Comparing methods with experiment: bulk modulus

CaGeO3 perovskite (Pnma)
- calculated, r2SCAN: 199 GPa
- calculated, PBE0: 202 GPa
- calculated, LDA: 203 GPa
- calculated, PBE: 166 GPa
- calculated, HSE06: 201 GPa
- measured: 194.6 GPa (ultrasonic interferometry with synchrotron X-rays)
- measured: 198 GPa (perovskite)
- measured: 194 GPa (GdFeO3-type perovskite, isothermal, from high-pressure compression)

Yb2Ni12As7 (P-6)
- calculated, r2SCAN: 152 GPa
- measured: 111.3 GPa (powder, synchrotron XRD in a diamond anvil cell)

gamma′-Fe4N
- calculated, r2SCAN: 203 GPa
- measured: 144.4 GPa (cubic, powder, 300 K, synchrotron XRD in diamond anvil cell)
- measured: 155 GPa (high-pressure X-ray diffraction at room temperature)

NaCl-type LiBr
- calculated, PBE: 25.83 GPa
- calculated, PBEsol: 28.99 GPa
- calculated, the RPA on the bulk modulus (on r2SCAN's orbitals): 30 GPa
- calculated, PBEsol, Reuss's bound at 300 K, on the crystal relaxed again in that: 23.9 GPa
- calculated, LDA: 33.45 GPa
- measured: 23.5 GPa (ultrasonic)
- measured: 23.8 GPa
- measured: 23.52 GPa (298 K, isothermal)

ilmenite FeTiO3
- calculated, LAK: 196 GPa
- calculated, PBE0: 187 GPa
- calculated, RPBE, under hydrostatic pressure: 145 GPa
- calculated, HSE06: 186 GPa
- calculated, LDA: 224 GPa
- measured: 177 GPa (high-pressure X-ray diffraction)
- measured: 170 GPa (ilmenite, 298 K)
- measured: 181 GPa (powder, synchrotron X-ray diffraction in a multi-anvil press)

BiB3O6 (C2)
- calculated, r2SCAN+rVV10: 55 GPa
- measured: 38 GPa (high-pressure powder XRD)

protoenstatite (MgSiO3)
- calculated, r2SCAN: 116 GPa
- measured: 112 GPa (protoenstatite)

orthorhombic YbH2
- calculated, r2SCAN: 59.8 GPa
- measured: 40.2 GPa (orthorhombic Pnma, Murnaghan equation of state, high-pressure XRD)

B2 AuZn (Pm-3m)
- calculated, CHGNet 0.3.0 (machine-learned potential): 102.2 GPa
- calculated, LDA: 159.5 GPa
- calculated, r2SCAN: 136.2 GPa
- calculated, PBE: 119.1 GPa
- calculated, PBEsol: 143 GPa
- measured: 122 GPa (neutron scattering in a pressure cell)
- measured: 131.5 GPa (single crystal, from measured elastic constants)

rock-salt YbSe (Fm-3m)
- calculated, r2SCAN: 56.2 GPa
- calculated, PBE: 50.3 GPa
- calculated, PBE0: 49.6 GPa
- calculated, PBEsol: 59.1 GPa
- calculated, HSE06: 49.2 GPa
- measured: 61 GPa (powder, high-pressure X-ray diffraction)

perovskite MnSnO3 (Pnma)
- calculated, r2SCAN+U: 182 GPa
- measured: 196 GPa (perovskite structure, powder, isothermal, zero-pressure value from 7-20 GPa data, derivative assumed 4, static compression)

η-MgZn2
- calculated, r2SCAN+rVV10: 78 GPa
- calculated, r2SCAN: 75.6 GPa
- calculated, PBEsol: 74 GPa
- measured: 60.2 GPa (single crystal, Hill average of measured single-crystal elastic constants)
- measured: 59.4 GPa (C14)

CsCl-type RbBr (Pm-3m)
- calculated, r2SCAN+rVV10: 20 GPa
- calculated, PBEsol: 17 GPa
- calculated, PET-OMAD-S (machine-learned potential): 16.79 GPa
- measured: 16.3 GPa (extrapolated to zero pressure, where this structure is unstable, at 300 K, by x-ray diffraction under compression, on a polycrystal)
- measured: 14.8 GPa (CsCl structure, high-pressure phase, equation-of-state fit extrapolated to zero pressure, high-pressure X-ray diffraction)

fluorite-type LaH2 (Fm-3m)
- calculated, PBEsol: 67 GPa
- calculated, LDA: 69.74 GPa
- calculated, PBE+D3(BJ): 65.65 GPa
- calculated, r2SCAN: 64.09 GPa
- calculated, PBE: 62.49 GPa
- measured: 66.7 GPa (at room temperature, by high-pressure x-ray diffraction)

NaCrSi2O6 (C2/c)
- calculated, LDA: 130 GPa
- calculated, r2SCAN+U: 133 GPa
- calculated, PBE: 118 GPa
- calculated, PBEsol: 123 GPa
- calculated, r2SCAN: 133 GPa
- measured: 134 GPa (with a fitted pressure derivative of 2.0, by high-pressure x-ray diffraction, on a single crystal)
- measured: 127.5 GPa (single crystal, single-crystal X-ray P-V data to 9.28 GPa)

tetradymite-type Sb2Te2Se (R-3m)
- calculated, rVV10: 34.62 GPa
- calculated, r2SCAN+D4: 28 GPa
- calculated, LDA: 41.52 GPa
- calculated, r2SCAN+rVV10: 31 GPa
- measured: 44 GPa (powder, high-pressure X-ray diffraction)